Simulation summary

| Compound | Symmetry | System | experiment | Theory | Remark | Result |
|---|---|---|---|---|---|---|
| Zr₃ReIn₂ | P4/mmm | - | - | r²SCAN | - | atomic volume 21 Å³/atom |
| Mn₄Pt₃Sb₄ | P4̄3m | - | - | GGA-PBE | - | maximum local magnetic moment 3.82 Bohr magnetons; volume magnetization μ_0M 0.81 T; absolute DOS spin polarization at E_F 42 %; magnetic energy difference ΔE = E_other − E_FM (lowest-energy other order) 89 meV per magnetic atom |
| TiMoN₂ | P6̄m2 | - | - | GGA-PBEsol | doubtful | Drude plasma frequency for light polarized along c 1.411 eV |
| CsCr2OS2 | Pmma | - | - | r2SCAN+rVV10 | - | E_f -1.5 eV atom⁻¹ |
| Y₂InGaO₆ | P6̄m2 | - | - | DFT-LDA | - | reciprocal of the direction-averaged inverse hole effective mass 1.176 m₀ |
| ZrCo₄P₂ | P4₂/mnm | no spin | - | r²SCAN | - | ρ 7.87 g/cm^3; E_coh per atom 5.12 eV atom⁻¹; DOS at the Fermi level 1.22 per eV per atom |
| monoclinic GaAlO₃ | C2/m | - | - | r²SCAN | - | total magnetic moment per atom 0.0 μ_B/atom |
| Mn7NiSn | P3m1 | - | - | r²SCAN | - | total magnetic moment per atom 0.0 μ_B/atom |
| ScCoSi₂ | Cmcm | - | - | r²SCAN | - | ρ 4.50 g/cm^3; energy relative to competing phases 55 meV/atom; E_coh per atom 5.18 eV atom⁻¹; DOS at the Fermi level 0.45 per eV per atom |
| ZrMoN₂ | P6̄m2 | - | - | r²SCAN | - | ρ(300 K) 74 uOhm cm |
| HfZrSbI₂ | P3m1 | - | - | r2SCAN+rVV10 | - | ρ 7.04 g/cm^3; E_coh per atom 4.39 eV atom⁻¹; DOS at the Fermi level 0.33 per eV per atom |
| K₃As (potassium arsenide) | P6₃/mmc | - | volume = 36.99 Å³/atom (diffraction) | r2SCAN+rVV10 | - | atomic volume 36 Å³/atom |
| LaCd2O2(AsO4) | Cmc21 | - | - | r²SCAN | - | ρ 6.20 g/cm^3; energy relative to competing phases 81 meV/atom; E_coh per atom 4.58 eV atom⁻¹ |
| Rb2TlAuS2 | Cc | - | - | r2SCAN+rVV10 | - | ρ 5.38 g/cm^3; E_coh per atom 3.16 eV atom⁻¹ |
| SnSe grown at 700 °C (anion share 1) with Na at a doping level of 10^20.42 cm⁻³ | - | - | - | r2SCAN | - | log10 of the hole concentration in cm⁻³ 20.54; common logarithm of the compensating charge per cubic centimetre 16.73; supersaturation in energy terms -0.108 eV |
| wurtzite zinc sulfide | - | at 2.5 GPa | ZnS (2H, P63mc) at ambient pressure: band gap = 3.91 eV (2 K, gap at Gamma) | GW (G0W0@PBE) | - | calculated E_g^dir 3.584 eV |